| Formula | Symmetry | System | Functional | Remark | Result | experiment |
|---|---|---|---|---|---|---|
| V3Rh3Pt2 | Pmmm | - | r2SCAN meta-GGA | - | electrons per atom (filled shells, V 3d) 3.8; band centre from the Fermi level (filled shells, V 3d) -2.15 eV; electrons per atom (filled shells, Rh 4d) 8.2; band centre from the Fermi level (filled shells, Rh 4d) -3.14 eV; electrons per atom (filled shells, Pt 5d) 8.8; band centre from the Fermi level (filled shells, Pt 5d) -4.32 eV | - |
| hexagonal Ru₃SrBa₄O₁₂ | P6₃mc | - | r2SCAN + SOC | - | magnetic anisotropy constant -1.83 MJ/m³; magnetic anisotropy energy -1.1 meV per magnetic atom; spin magnetisation 0.08 T | - |
| tetragonal RhCo₂Ti₃ | P4/mmm | - | r2SCAN meta-GGA | - | field gradient Vzz (Co) 0.93 ×10²¹ V/m²; field gradient's asymmetry (Co) 0.00; quadrupole coupling size (Co) 9.44 MHz; highest NQR line (Co) 2.02 MHz; field gradient Vzz (Rh) -2.92 ×10²¹ V/m²; field gradient's asymmetry (Rh) 0.00 | - |
| In5GaP3As3 | Pmm2 | Te substituting for P (site 3 of 3), 1 in 6 | r2SCAN+SOC | doubtful: it includes the strain energy of another functional's geometry | substitution energy 0.81 eV | - |
| Ga7AlAs8 | F-43m | holes | HSE06 + SOC | - | highest power factor over relaxation time (300 K) 8.7 ×10¹⁰ W/(m K² s); highest power factor over relaxation time (600 K) 32 ×10¹⁰ W/(m K² s); highest power factor over relaxation time (900 K) 59 ×10¹⁰ W/(m K² s) | - |
| rhombohedral SnInS₂ | R3̄m | - | r2SCAN+rVV10 | - | net moment 0.00 μB/atom | - |
| triclinic C₁₅H₁₃NO₇S | P1̄ | - | r2SCAN+rVV10 | - | quadrupole coupling size (S) 15.3 MHz; highest NQR line (S) 7.71 MHz | - |
| orthorhombic Yb₂BaO₄ | Pnma | - | r2SCAN meta-GGA | - | sizes of spin moments (with spin-orbit coupling, Yb) 0.84 μB; net spin moment (with spin-orbit coupling) 1.83 μB per formula unit | - |
| YZrCo2 | P4/mmm | - | r2SCAN meta-GGA | - | shear modulus 59.0 GPa; Young's modulus 148 GPa; Poisson ratio 0.25; density 6.90 g/cm³; hydrostatic bulk modulus 100 GPa; universal anisotropy index 0.14 | - |
| monoclinic CdLiRbO₂ | C2/m | - | r2SCAN meta-GGA | - | shear modulus 14 GPa; Young's modulus 38 GPa | - |
| trigonal IrNiBaO₆ | P312 | - | r2SCAN+U | - | Curie Weiss temperature -54 K | - |
| tetragonal Zn₆ZrMg | P4/mmm | - | HSE06 hybrid DFT | - | density of states within about 0.2 eV of the Fermi level 0.466 states/eV per atom | - |
| inverse Heusler CoFe₂Si(110) surface | F4̄3m | top layer CoFe2Si, then CoFe2Si | r2SCAN meta-GGA | - | moment within spheres of topmost atoms (Fe) 2.81 μB; moment within spheres of topmost atoms (Co) 1.44 μB | - |
| K3FeO2 | P41212 | - | r2SCAN meta-GGA | - | net moment 0.00 μB/atom | - |
| trigonal Al₂NP | P3m1 | - | r2SCAN+D3(BJ) | - | volume 14.8 Å³/atom | - |
| tetragonal Zn₄IrRh₅ | P4/mmm | - | r2SCAN meta-GGA | - | interband ε2 (0.5 eV) 128; interband ε2 (0.75 eV) 90; interband ε2 (1 eV) 53; interband ε2 (1.25 eV) 34; interband ε2 (1.5 eV) 29; interband ε2 (2 eV) 20 | - |
| tetragonal Zn₄MgSc₅ | P4/mmm | - | r2SCAN meta-GGA | - | mean Bader basin volume (Sc) 13.3 Å³; mean Bader basin volume (Mg) 23.8 Å³; mean Bader basin volume (Zn) 26.0 Å³ | - |
| LaMg4In2 | P42/mnm | - | r2SCAN meta-GGA | - | states at the Fermi level per eV per atom of its element (La 5d) 1.33; states at the Fermi level per eV per atom of its element (La 4f) 0.11; states at the Fermi level per eV per atom of its element (In 5s) 0.045; states at the Fermi level per eV per atom of its element (In 5p) 0.61 | - |
| monoclinic Ra₆S₅ | C2/m | - | r2SCAN+rVV10 | - | states at Fermi level with spin-orbit coupling 0.34 per eV per atom | - |
| tetragonal Th₃Si₂(110) surface | P4/mbm | top layer Si, then Th₂Si₂ | r2SCAN meta-GGA | - | work function 4.06 eV | - |
| orthorhombic ReSe₂Cl₁₂ | Fdd2 | - | r2SCAN+rVV10 shifted to the HSE06 gap | - | calculated onset above band gap 0.05 eV; onset of direct absorption at 10 per μm 3.19 eV; direct absorption at 589 nm 0.00 per μm; efficiency of an ideal solar cell 0.5 μm thick by direct absorption 8.6 % | - |
| Cu2PuBr6 | P21/c | - | r2SCAN+rVV10 shifted to the HSE06 gap | - | calculated onset above band gap 0.02 eV; onset of direct absorption at 10 per μm 1.40 eV; direct absorption at 589 nm 21 per μm; efficiency of an ideal solar cell 0.5 μm thick by direct absorption 32.6 % | - |
| post-perovskite calcium tin oxide | - | - | DFT (PBEsol) | - | shear modulus (Hill average) 71.72 GPa; Young's modulus (Hill average) 184.0 GPa; highest zone-centre vibration of the computed cell 667.3 cm⁻¹; Poisson's ratio (Hill average) 0.283; longitudinal speed of sound in a polycrystal 6.482 km/s; transverse speed of sound in a polycrystal 3.568 km/s | CaSnO3 (Pnma): shear modulus 89.3 GPa (powder, ultrasonic interferometry); CaSnO3 (orthorhombic, Pnma): longitudinal speed of sound 6.97 km/s (polycrystal); CaSnO3 (perovskite structure, Pnma): transverse speed of sound 3.87 km/s (polycrystal) |
| monoclinic Y₄C₇ | P2₁/c | point defect V_Y, 4e site at (0.05, 0.16, 0.16), most favorable growth conditions for the defect | r2SCAN with HSE06 band edges | further charges may be stable | formation energy with Fermi level at valence band top (charge -2) 5.77 eV; formation energy with Fermi level at valence band top (charge -3) 6.24 eV | - |